Simulation summary

Co1 Ir2 (space group Pnma, no. 62) was studied in r²SCAN, where its sizes of spin moments (with spin-orbit coupling, Co) equals 1.87 μB.
Within r²SCAN, Ag4 Mg2 Sc1 Y1 (space group R$\bar{3}$m, no. 166) is found to have a unscreened plasma energy of free electrons of 5.00 eV, a least unscreened plasma energy over polarisations of 4.85 eV, a lowest plasmon of 11.31 eV, a plasmonic quality −ε1/ε2 at 633 nm of 0.74, a sunlight absorbed by an opaque piece of 32 % and a daylight through a 10 nm film of 45 %.
Within r²SCAN, Ga1 Ni6 Te2 (space group I4mm, no. 107) is found to have a field gradient Vzz (Ga) of -1.10 ×10²¹ V/m², a field gradient's asymmetry (Ga) of 0.00, a quadrupole coupling size (Ga) of 4.57 MHz and a highest NQR line (Ga) of 2.28 MHz.
Within r2SCAN+rVV10 with HSE06 band edges, a tellurium-on-bismuth antisite defect (TeBi) in Bi1 Sb1 Te3 (space group P2/m, no. 10) (growth conditions most conducive to defect formation) (remark: further charges may be stable) is found to have a formation energy with Fermi level in mid gap of 0.64 eV.
Within HSE, Au2 Cl4 Zn1 (space group I$\bar{4}$2m, no. 121) is found to have a calculated smallest direct gap of 2.366 eV and a hole mass (harmonic mean over directions) of 1.150 m_e.
BaTiO$_3$(11$\bar{2}$0) [R3m] on a SiO$_2$(100) [P4$_1$2$_1$2] substrate was studied in r2SCAN+rVV10 with HSE06 band edges, where its valence offset (film less substrate) equals 1.39 eV and its conduction offset (film less substrate) equals -2.50 eV.
Al1 La1 (space group Cmcm, no. 63) was studied in r²SCAN, where its calculated band gap equals 0.00 eV. Experiment gives it a band gap of 0 eV (a metal, no gap).
Within r2SCAN + spin-orbit coupling, Fr2NaYF6 (space group Fm-3m) is found to have a r2SCAN gap with the coupling of 7.16 eV.
Within HSE, Cl6 Na1 Tl5 (space group C2/m, no. 12) is found to have a calculated band gap of 3.32 eV.
Within r2SCAN+rVV10, a film of TiN(100) [Fm$\bar{3}$m] on TiNiSn(110) [F$\bar{4}$3m], lattice match 2 is found to have a shortest distance across of 2.10 Å and an interface dipole of -1.59 eV.
Within r²SCAN, Cs1 F8 Ga1 Pb2 (space group P$\bar{1}$, no. 2) is found to have a mean Bader charge (Cs) of 0.93 e, a mean Bader charge (Pb) of 1.60 e, a mean Bader charge (Ga) of 2.17 e and a mean Bader charge (F) of -0.79 e.
Within r²SCAN, Mn3RuPt12 (space group P4/mmm) is found to have a magnetisation of 0.87 T and a spin polarisation at Fermi level of 9 %.
the (101) Al1 Nb2 Ru3 surface (space group P4/mmm, no. 123) (film 11.7 angstroms in thickness) was studied in r²SCAN, where its density of states within about 0.2 eV of the Fermi level equals 0.532 states/eV per atom.
Within HSE, Cd2SnSiN4 (space group Pmn21) is found to have a lattice thermal conductivity in its best direction at 300 K by the Boltzmann equation in HSE06 of 25.09 W/(m K).
Au1 Ca2 Fe1 N1 (space group P4/mmm, no. 123) was studied in r²SCAN, where its resistivity times mean free path along worst axis equals 17.9 ×10⁻¹⁶ Ω m².
Within PET-OMat-S (machine-learned potential), As2 Ga7 P2 Sb3 (space group R3m, no. 160) is found to have a bulk modulus of 54 GPa.
Au2 Cs3 I1 (space group Immm, no. 71) (under uniaxial strain of -3% in the [001] direction, other dimensions fixed) was studied in PET-OMat-S (machine-learned potential), where its lowest optical phonon at the zone centre (negative if imaginary) equals 25.51 cm⁻¹.
Within r²SCAN, IrGaGe2 (space group Cmcm) is found to have an electrons per atom (filled shells, Ge 4s) of 1.4, a band centre from the Fermi level (filled shells, Ge 4s) of -9.23 eV, an electrons per atom (filled shells, Ge 4p) of 2.6 and a band centre from the Fermi level (filled shells, Ge 4p) of -4.91 eV.
Within r²SCAN, Ni6 P2 Sb4 Sr3 (space group Immm, no. 71) is found to have a permittivity at 633 nm (ε1) of -1.6 and a permittivity at 633 nm (ε2) of 12.
Cd2 K2 S4 Sr1 (space group C2/m, no. 12) was studied in N12-SX, where its calculated band gap equals 2.79 eV.
Within r2SCAN+U+rVV10, Br4 Mn1 Sn1 (space group C2/m, no. 12) is found to have a sizes of spin moments (with spin-orbit coupling, Mn) of 4.56 μB.
Within r²SCAN, Ag4 In3 Sn3 (space group P3m1, no. 156) is found to have a density of 7.866 g/cm³, a mean distance to the nearest neighbour of 2.826 Å, a lattice constant a of 4.513 Å and a mean distance from the Ag site to its 8 nearest neighbours of 2.878 Å.
Within r2SCAN+U+rVV10, Ag2 Br6 Cr1 (space group P$\bar{1}$, no. 2) is found to have a magnetic moment of 0.22 μB per atom.
Ga3 Pt2 (space group P$\bar{3}$m1, no. 164) was studied in HSE, where its density of states within about 0.2 eV of the Fermi level equals 0.196 states/eV per atom.